| Formula | Space group | Case | Theory | Remark | Result | expt. |
|---|---|---|---|---|---|---|
| CdRhTeO$_{6}$ | P$\bar{3}$1c | - | r2SCAN | - | shortest Te–O bond length 1.94 Å; shortest Rh–O bond length 1.99 Å; shortest Cd–O bond length 2.32 Å | - |
| silver copper indium telluride (AgCu$_{3}$In$_{4}$Te$_{8}$) | P1 | - | HSE06 | - | calculated band gap 1.00 eV | - |
| BaAl2C2 | P-3m1 | - | HSE06 | doubtful | calculated band gap 0.32 eV | - |
| barium magnesium tin antimonide (Ba$_{2}$Mg$_{4}$Sn$_{3}$Sb) | P$\bar{4}$m2 | - | r2SCAN | - | unscreened intraband plasma energy 4.09 eV; lowest principal unscreened plasma frequency 0.45 eV; lowest plasmon frequency 11.11 eV; absorptance averaged over the solar spectrum in the opaque limit 50 %; visible light transmission (VLT) through a 10 nm film 21 %; spectral width of the hyperbolic regime 0.83 eV | - |
| PbSn2ZnS4 | Cm | - | r2SCAN+SOC | - | directionally averaged hole effective mass (harmonic mean) 0.673 mₑ | - |
| In4As3P | P-43m | - | HSE06 | - | calculated band gap 0.66 eV | - |
| cubic Y$_{2}$O$_{3}$ | Ia$\bar{3}$ | absolute temperature 600 K | r2SCAN | - | lattice heat conductivity 6.5 W/m·K; κ$_{L}$ (isotopically pure) 6.5 W/m·K; polycrystalline lattice thermal conductivity (100 nm grain size) 4.4 W/m·K; phonon thermal diffusivity D$_{ph}$ 2.5 mm²/s; isochoric volumetric heat capacity 2.62 MJ/(m³ K); heat-capacity-weighted anharmonic phonon linewidth as a percentage of frequency 2.9 | - |
| orthorhombic inverse perovskite Sr$_{3}$SiO(100) on top of γ-Sr$_{2}$GeSe$_{4}$(010) | - | - | r2SCAN+rVV10 with HSE06 band edges | - | valence band offset E$_{v}$(film) − E$_{v}$(substrate) 2.40 eV; conduction band offset E$_{c}$(film) − E$_{c}$(substrate) 0.45 eV | - |
| barium silver sulfide (Ba$_{3}$Ag$_{2}$S$_{4}$) | C2/m | - | r2SCAN+rVV10 | - | C$_{44}$ 18.2 GPa; C$_{55}$ 30.6 GPa; C$_{66}$ 27.8 GPa; C$_{15}$ -4.9 GPa; C$_{25}$ 5.0 GPa; C$_{35}$ -2.7 GPa | - |
| calcium nickel fluoride (CaNiF$_{4}$) | C2/c | - | r2SCAN+U | - | C$_{11}$ 151 GPa; C$_{12}$ 42.8 GPa; C$_{13}$ 70.0 GPa; C$_{22}$ 123 GPa; C$_{23}$ 65.6 GPa; C$_{33}$ 158 GPa | - |
| gadolinium copper oxide (Gd$_{2}$CuO$_{4}$) | Cmce | absolute temperature 300 K | r2SCAN | - | phononic part of the thermal conductivity for heat flow along the crystallographic a axis 5.1 W/m·K; b-axis lattice thermal conductivity 7.3 W/m·K; c-axis phonon thermal conductivity k$_{ph}$ 8.4 W/m·K | - |
| intermetallic MnCo | Pm$\bar{3}$m | - | phonons alone in PBEsol, with the spins held in order, at 300 K | - | mean free path of conduction electrons at 300 K limited by lattice vibrations alone 21.6 nm; intrinsic (phonon-limited) resistivity ρ at 300 K 7.52 uOhm cm | - |
| (H5O2)(BF4) | P21/c | - | r2SCAN+rVV10 | - | conduction-band effective mass 2° off the bc-plane normal 0.61 mₑ; electron effective mass perpendicular to that direction 0.60 mₑ | - |
| AuInTe2 | I-42m | electrons | HSE06 + spin-orbit coupling | - | Seebeck coefficient α for a doping density of 1e+18/cm³ at 900 K -555 μV K⁻¹; Seebeck coefficient α for a doping density of 1e+19/cm³ at 900 K -362 μV K⁻¹; Seebeck coefficient α for a doping density of 1e+20/cm³ at 900 K -198 μV K⁻¹; Seebeck coefficient α for a doping density of 1e+21/cm³ at 900 K -74 μV K⁻¹ | - |
| alpha-Si3N4 | P31c | interstitial N, in the growth that favours it most | r2SCAN with HSE06 band edges | - | midgap formation energy 5.45 eV | - |
| W$_{3}$MoSe$_{7}$Te | Pm | Cl$_{Se}$ (site 5 of 7), 1 out of 28 | r2SCAN+D3(BJ) | - | a 5.755 Å; cell parameter along the b axis 3.327 Å; c-axis lattice parameter 13.21 Å; average distance from the dopant site to its 3 nearest neighbors 2.488 Å; change in average atomic volume -0.379 % | - |
| Pu2TcIn | P4/mmm | - | r2SCAN | - | magnitude of C$_{Q}$(In) 272 MHz; highest nuclear quadrupole resonance frequency of indium 45.3 MHz | - |
| intermetallic BaRuIn$_{2}$Ga | P4/mmm | - | r2SCAN | - | wavelength of the dip in R(λ) 410 nm; reflectance R(λ$_{dip}$) 43 % | - |
| ScZr2Pd2 | I4/mmm | - | r2SCAN | - | E$_{compound}$ − E$_{competing}$ phases 6 meV per atom; electronic density of states at the Fermi level N(E$_{F}$) 0.60 per eV per atom | - |
| intermetallic CuBe | Pm$\bar{3}$m | - | r2SCAN | - | DOS(E$_{F}$) 0.23 per eV per atom | - |
| calcium antimonide (Ca$_{2}$Sb) | I4/mmm | conduction electrons | r2SCAN + spin-orbit coupling | The undoped crystal's own electrons and holes change the coefficient by 10 μV/K or more up to 10¹⁹ per cm³ at 300 K, up to 10²⁰ at 600 K and up to 10²⁰ at 900 K, and the second set's often at heavier doping and lower temperature too. Those values hang on the gap, and on giving electrons and holes the same relaxation time. r2SCAN usually makes a gap too narrow. HSE06 gives these bands a gap of 0.43 eV | maximum S²σ/τ at 300 K 6.4 ×10¹⁰ W/(m K² s); maximum S²σ/τ at 600 K 11 ×10¹⁰ W/(m K² s); maximum S²σ/τ at 900 K 21 ×10¹⁰ W/(m K² s) | - |
| HfAs$_{2}$O$_{7}$ | P2$_{1}$/c | H$_{i}$, under the most favorable growth conditions for the defect | r2SCAN with HSE06 band edges | - | midgap formation energy 0.64 eV | - |
| intermetallic V$_{12}$CrAl$_{3}$ | Pmmm | - | r2SCAN | - | V-3d N(E$_{F}$) per eV per V atom 0.90; Cr-3d N(E$_{F}$) per eV per Cr atom 0.25; Al-3p N(E$_{F}$) per eV per Al atom 0.14 | - |
| B2 FeAl | - | - | PBEsol+SOC | - | electronic density of states near the Fermi level (within about 0.2 eV) 1.108 states/eV per atom; max. atomic spin moment m$_{s}$ 0.737 Bohr magnetons; highest atom-resolved orbital moment m$_{L}$ in absolute value 0.041 Bohr magnetons | ordered moment 0 μB (for Fe) |
| V3Pd2Pt | P4/mmm | - | PBEsol | - | bulk modulus B 237 GPa | - |
| strontium thorium bromide (SrThBr$_{6}$) | Pmma | Ta$_{Th}$ | r2SCAN+rVV10 with HSE06 band edges | - | zero-phonon line energy E$_{ZPL}$ for capture of an electron by the defect with charge +1 2.29 eV; Franck–Condon shift for electron capture at charge +1 0.60 eV; mean phonon energy E$_{ph}$ for capture of an electron by the +1 charge state 15 meV; lower-bound Huang-Rhys factor for capture of an electron by the defect with charge +1 38.9; classical NMP barrier (e⁻ capture, initial charge state +1) 1.18 eV; luminescence peak if a centre of charge +1 captures an electron radiatively 1.69 eV | - |
| Ba4MgSi2N6 | Fddd | Mg vacancy, in the growth that favours it most | r2SCAN with HSE06 band edges | - | formation energy at the VBM for charge state +3 2.10 eV; formation energy at the VBM for charge state +1 3.67 eV; formation energy at the VBM for charge state 0 3.73 eV; formation energy at the VBM for charge state -1 4.50 eV; formation energy at the VBM for charge state -2 5.69 eV | - |
| zinc indium aluminum oxide (Zn$_{3}$InAlO$_{6}$) | R3m | - | r2SCAN, harmonic | - | upper limit of the r2SCAN phonon spectrum 743 1/cm; softest cell-doubling zone-boundary phonon in r2SCAN (imaginary frequencies given as negative) 32 1/cm; high-to-low edge ratio of the lowest-lying vibrational band gap at the r2SCAN level (1 if no gap opens) 1; RMS displacement of In along one axis at 0 K (r2SCAN) 0.0328 Å; average vibrational frequency of In (r2SCAN) 179 1/cm; indium mean force constant ⟨F⟩ calculated with r2SCAN 284 N/m | - |
| Cu2Te2O5Cl2 | P-4 | (110) surface, ending in O over Cl, from the bulk band edges | r2SCAN | - | CBM depth below vacuum 5.12 eV | - |
| cotunnite HfO2 | Pnma | -3% biaxial strain in the (001) plane | WC | - | calculated minimum vertical band gap 3.262 eV | unstrained HfO2 (monoclinic, P21/c): smallest direct gap 5.61 eV (powder, 300 K, diffuse reflectance) |
| silver aluminum oxide (Ag$_{6}$Al$_{7}$O$_{12}$) | P$\bar{3}$1m | - | r2SCAN | - | variation of reflectance R with polarisation at 633 nm 20 points; mean interband contribution to Im ε between 800 and 2500 nm 1.8; average 700–1350 nm optical absorption per particle volume for a small spherical nanoparticle in water 21.1 μm² per μm³; average 400–700 nm optical absorption per particle volume for a small spherical nanoparticle in water 8.5 μm² per μm³ | - |
| 2H-CuScO2 | P63/mmc | C on O's site, in the growth that favours it most | r2SCAN with HSE06 band edges | further charges may be stable | midgap formation energy 7.36 eV | - |